Calculated properties

| Crystal | Space group | Functional | Estimated Stokes shift of Ce³⁺ [eV] | Estimated width of each of Ce³⁺'s two emission bands at 300 K [meV] |
|---|---|---|---|---|
| CaLuHfO₃N | Pnma | an estimate of Ce³⁺'s light (PBEsol ΔSCF and a learned potential's force constants) | 0.26 | 210 |
| BaMg₂GaAlN₄ | I4̄ | an estimate of Ce³⁺'s light (PBEsol ΔSCF and a learned potential's force constants) | 0.15 | 155 |